Calculated properties

LDA predicts that ZnGa2SnO6 (R3) (+2% uniaxial strain along [11-20]) has a mean electron effective mass of 0.20 electron masses. BEEF-vdW gives RuO2 (Pa-3) a volume of 9.8 Å³ per atom. When RuO2 (P42/mnm) is measured, the volume is 10.45 Å³/atom (diffraction). r2SCAN predicts that Ba4Rh2Ag5 (P2/m) has a field gradient Vzz (Rh) of -5.76 ×10²¹ V/m² and a field gradient's asymmetry (Rh) of 0.44. r2SCAN+rVV10 predicts that Pr3PtI3 (I4132) has a mean Bader charge (Pr) of 1.56 e, a mean Bader charge (Pt) of -2.41 e and a mean Bader charge (I) of -0.76 e. r2SCAN predicts that HfPt2B2 (I4/mmm) has a lowest optical phonon at the zone centre (negative if imaginary) of 11.04 cm⁻¹. r2SCAN with spin–orbit coupling predicts that TaNiB2 (Pnma) (remark: The undoped crystal's own electrons and holes change the coefficient by 10 μV/K or more up to 10²¹ per cm³ at 300 K, up to 10²¹ at 600 K and up to 10²¹ at 900 K, and the second set's often at heavier doping and lower temperature too. Those values hang on the overlap, and on giving electrons and holes the same relaxation time. r2SCAN can close a real gap. HSE06 gives these bands no gap) has a undoped conductivity over relaxation time (c, 300 K) of 73 ×10¹⁸ per Ω m s, a undoped conductivity over relaxation time (c, 600 K) of 79 ×10¹⁸ per Ω m s and a undoped conductivity over relaxation time (c, 900 K) of 86 ×10¹⁸ per Ω m s. r2SCAN predicts that Ti2Ir3Al2 (R-3m) has a resistivity times mean free path along worst axis of 20.1 ×10⁻¹⁶ Ω m². PBEsol predicts that Rb3Na2AuSb2 (R-3m) (remark: without LO-TO splitting) has a highest zone-center phonon frequency of 162 cm⁻¹.